DFT results

C₂₁H₁₀BrClMnNO₄ [P-1, no. 2]; r2SCAN+rVV10; convex hull distance ΔE_hull: 313 meV atom⁻¹; cohesive energy: 5.50 eV/atom; density: 1.83 g/cm^3
LaCuAsO [P4/nmm, no. 129]; r²SCAN; total magnetic moment per atom: 0.0 μB per atom
NaPS₂ [R3m, no. 160]; HSE; theoretical Eg (direct): 1.819 eV
TiCo₂Al₅ [I4/mmm, no. 139]; GGA-PBEsol; bulk modulus: 136 GPa
NaF (100)/Cs₂HgO₂ (001) heterojunction; r2SCAN+rVV10 with HSE06 band edges; valence band step from Cs₂HgO₂ to NaF: -3.01 eV; conduction band step from Cs₂HgO₂ to NaF: 2.42 eV
shortite Na₂Ca₂(CO₃)₃; r²SCAN; bulk modulus: 68 GPa; vs experimental value: bulk modulus 56.6 GPa (single crystal, single-crystal X-ray diffraction to 14 GPa)
Ge₂SeTe [P2₁/m, no. 11]; rev-vdW-DF2; lattice parameter a: 4.214 angstrom; unit-cell edge length b: 4.100 angstrom; c-axis length: 11.72 angstrom; density: 5.771 g/cm^3; avg. NN distance rNN: 2.748 angstrom; interaxial angle β in the conventional cell: 91.17 °
LaY3Ni8 [R3m]; r²SCAN; principal EFG component Vzz at the La site: -0.72 ×10²¹ V/m²; La quadrupolar asymmetry parameter ηQ: 0.00; absolute value of the nuclear quadrupole coupling constant of lanthanum: 3.59 MHz; highest-frequency La NQR line: 0.770 MHz
GaAlB₂AsP₃ [Pm, no. 6]; r²SCAN; cell volume per atom: 16 Å³/atom
TiP₂S₆ [Fdd2, no. 43]; r2SCAN and r2SCAN+rVV10 (remark: signs depend on the cell's orientation); ionic contribution to the clamped EO tensor element r23: 4.08 pm/V; ionic contribution to the clamped EO tensor element r33: -5.04 pm/V; ionic contribution to the clamped EO tensor element r42: 2.67 pm/V; ionic contribution to the clamped EO tensor element r13: 3.63 pm/V; ionic contribution to the clamped EO tensor element r51: 0.97 pm/V
Al (100) on top of YF₃ (010); r2SCAN+rVV10; shortest nearest-neighbour distance across the interface: 2.00 angstrom; interface dipole Δ: 0.88 eV
R-Nb2O5 [C2/m]; Boltzmann equation in r2SCAN; proportion of the phonon thermal conductivity due to interband tunnelling at 300 K in r2SCAN: 4.00 %; κL,max/κL,min at 300 K (r2SCAN, BTE): 1.52; lowest principal lattice thermal conductivity at 300 K from the phonon Boltzmann equation with r2SCAN force constants: 6.99 W/m·K; mean fractional phonon linewidth ⟨Γ/ω⟩ at T = 300 K from r²SCAN: 2.6 %; mean κ_lat at T = 300 K obtained by solving the phonon Boltzmann equation with r2SCAN force constants: 9.37 W/m·K; vs experimental value: Nb2O5 (amorphous): thermal conductivity 1.1 W/(m K) (film, 298 K, after heating to 500 C, picosecond thermoreflectance)
HfZr₄MoN₆ [P3m1, no. 156]; r²SCAN; lattice parameter a: 3.124 angstrom; c-axis length: 16.48 angstrom; density: 8.622 g/cm^3; avg. NN distance rNN: 2.247 angstrom
Ca6FeN5 [P63/mcm]; r²SCAN; theoretical band gap: 0.4 eV
BaYBSe₄ [P2₁/m, no. 11]; r2SCAN+rVV10; electron occupation of the 5p subshell per barium atom: 6.0; mean energy of the filled barium 5p states measured from the valence band edge: -13.10 eV; electron occupation of the 4d subshell per yttrium atom: 1.7; electron occupation of the 2p subshell per boron atom: 2.3; electron occupation of the 4p subshell per selenium atom: 4.7; mean energy of the filled selenium 4p states measured from the valence band edge: -2.54 eV
Cs₄CuSb₂Cl₁₂ [C2/m, no. 12]; r2SCAN+U+rVV10; cell volume per atom: 30 Å³/atom